We ran WC on tetragonal Zn4HfY in P4/mmm and found that its ΔHf is -0.18 eV per atom.
We ran DFT-r2SCAN on monoclinic HfAgLiSe3 in P21/m and found that its energy above hull (E_hull) is 59 meV per atom, its E_coh is 4.19 eV per atom, its crystal density is 6.40 g/cm³ and its formation enthalpy with spin-orbit coupling is -1.125 eV per atom.
We ran r2SCAN+rVV10 with HSE06 band edges on a zinc vacancy (V_Zn) in orthorhombic ZnCd2Se2S in Cmc21 (remark: further charges may be stable) and found that its zero-phonon line energy E_ZPL for capture of an electron by the defect with charge -1 is 1.05 eV, its relaxation energy for electron capture in charge state -1 is 0.42 eV, its average phonon energy for electron capture in charge state -1 is 15 meV, its lower bound on the Huang–Rhys factor S for electron capture in charge state -1 is 27.9, its classical ΔEb for nonradiative electron capture at charge -1 is 0.23 eV and its PL peak position for radiative electron capture by the -1 charge state is 0.63 eV.
When hexagonal NiCo in P-6m2 is calculated with DFT-r2SCAN, the imaginary part of the interband dielectric function at 0.5 eV is 39, the imaginary part of the interband dielectric function at 0.75 eV is 23, the imaginary part of the interband dielectric function at 1 eV is 29, the imaginary part of the interband dielectric function at 1.25 eV is 41, the imaginary part of the interband dielectric function at 1.5 eV is 35 and the imaginary part of the interband dielectric function at 2 eV is 36.
We ran r2SCAN+rVV10 with HSE06 band edges on R-3m CuAlO2(01-12) on C2/m Ga2O3(100) and found that its valence band offset ΔEv (positive if lower in Ga2O3) is 3.04 eV and its conduction band offset ΔEc (positive if lower in Ga2O3) is 2.37 eV.
We ran r2SCAN with HSE06 band edges on F on O's site in BaTi4O9 in Pmmn (site 4e at 0.25 0.6 0.94) (remark: further charges may be stable) and found that its photoluminescence linewidth at 300 K for recombination of a valence-band hole with the defect in charge state 0 is 0.65 eV.
When Pd2Pt3Al2 in C2/m is calculated with DFT-r2SCAN, the Drude plasma frequency is 4.86 eV, the rms band velocity at the Fermi level is 5.48 ×10⁵ m/s, the figure of merit ρ0λ is 12.5 ×10⁻¹⁶ Ω m², the minimum unscreened plasma frequency is 4.54 eV, the Drude plasma energy (maximum over directions) is 5.14 eV and the ρ0λ along the best axis is 11.6 ×10⁻¹⁶ Ω m².
When tetragonal Rh4HfLa2Ge3 in P-4m2 is calculated with DFT-r2SCAN, the single-crystal elastic constant C11 is 196 GPa, the single-crystal elastic constant C12 is 105 GPa, the single-crystal elastic constant C13 is 112 GPa, the single-crystal elastic constant C33 is 186 GPa, the single-crystal elastic constant C44 is 41.6 GPa and the single-crystal elastic constant C66 is 66.4 GPa.
When Ca3Ga3N5 in P-1 is calculated with DFT-PBEsol, the mean atomic volume is 13.6 Å3/atom.
When Rb2BaFeO4 in I-4 is calculated with r2SCAN+U, the splitting between the top valence band and the next same-spin band is 0.01 eV.
When Ba3Pd2Ge4 in C2/m is calculated with DFT-r2SCAN, the average Bader charge of Ba is 1.28 e, the average Bader charge of Pd is -0.82 e and the average Bader charge of Ge is -0.55 e.
When R-3c Al2O3(0001) on P-3m1 CaMg2N2(0001) is calculated with r2SCAN+rVV10 with HSE06 band edges, the valence band offset ΔEv (positive if lower in CaMg2N2) is -4.68 eV and the conduction band offset ΔEc (positive if lower in CaMg2N2) is 0.212 eV.
When tetragonal Bi5ZnBa2 in I4mm is calculated with r2SCAN+rVV10, the imaginary part of the interband dielectric function at 3 eV is 8.3 and the imaginary part of the interband dielectric function at 5 eV is 5.3.
When rhombohedral CuYSTe in R-3m is calculated with DFT-PBEsol, the ΔHf is -1.14 eV per atom.
When orthorhombic Ga2SrS4 in Cccm (absolute temperature 300 K) is calculated with DFT-r2SCAN, the median vg (heat carriers, highest-κ direction) is 2.4 km/s and the median relaxation time of heat-carrying phonons along the highest-κ direction is 7.7 ps.
We ran DFT-PBEsol on monoclinic Li2Au2YCa in Cm and found that its mean atomic volume is 20.6 Å3/atom.
When LiMnAu4Zn2 in P4/mmm (on the lattice of MnFeAu4Zn2) is calculated with DFT-r2SCAN, the total magnetic moment per atom is 0.55 μ_B/atom.
We ran DFT-r2SCAN on cubic Ca3SrO4 in Pm-3m and found that its static dielectric constant ε0 is 18.2.
We ran r2SCAN+U on BaYMn2O5 in P4/nmm and found that its log-log slope of magnetic moment versus volume is 0.08 and its bulk modulus is 122 GPa.
When tetragonal CuGd2O4 in I4/mmm (-1.6% uniaxial deformation along [100]) is calculated with PBEsol+DMFT, the largest paramagnetic-state d-shell local moment at long times is 0.220 μB, the max. d-shell μ_inst is 0.787 μB and the quasiparticle mass enhancement factor m*/mb is 1.937.
When tetragonal Y4CeN5 in I4/m is calculated with DFT-r2SCAN, the magnetic moment at the Ce site is 0.38 μB.
We ran DFT-r2SCAN on cubic Pu3LiK4O12 in Im-3m and found that its mean atomic volume is 15.1 Å3/atom.
We ran DFT-r2SCAN on Pr3Si6N11 in P4bm and found that its optical permittivity ε_opt is 5.11, its ionic dielectric constant ε_ion is 7.83, its optical index n is 2.26, its Δn is 0.075, its R (below Eg) is 0.149 and its electronic polarizability volume is 34.4 Å³ per formula unit.
We ran DFT-r2SCAN on Ba2AgSn3 in Fmmm (remark: metallic, and in good metals electrons carry most of the heat) and found that its bulk-to-shear modulus ratio is 1.56, its longitudinal elastic wave velocity (vl) is 3.48 km/s, its shear wave velocity is 2.05 km/s, its Debye sound velocity vD is 2.27 km/s, its Debye characteristic temperature is 209 K and its κ_min is 0.40 W/mK.
When monoclinic C4H8Cl4O2Re in C2/c is calculated with r2SCAN+rVV10, the mean atomic volume is 12.6 Å3/atom. As measured, C4H8Cl4O2Re (C2/c) has a volume of 13.38 Å³/atom (193 K, diffraction).
We ran r2SCAN+D4 on chalcostibite CuSbS2 in Pnma and found that its interlayer sliding barrier is 25.78 meV/Å².
When orthorhombic RhPS in Pmn21 is calculated with DFT-PBEsol (remark: doubtful), the electron effective mass m* is 0.49 m_0.
We ran RPA@r2SCAN on trigonal TaVSiC3 in P3m1 and found that its ΔHf is 0.09 eV per atom.
We ran r2SCAN+rVV10 on triclinic RuRbBrCl6 in P1 and found that its electron effective mass m* is 13.00 m_0.
When monoclinic Sn3Ti4Hf2C3 in C2/c is calculated with DFT-r2SCAN, the N(EF) is 0.42 per eV per atom.
When the (001) surface plane of tetragonal W2B in I4/mcm (terminated by half a layer of B over 2 W) is calculated with DFT-r2SCAN, the electron work function is 5.02 eV.
We ran r2SCAN+rVV10 on triclinic C15H12O2S in P-1 and found that its energy above hull (E_hull) is 219 meV per atom, its E_coh is 5.16 eV per atom and its crystal density is 1.47 g/cm³.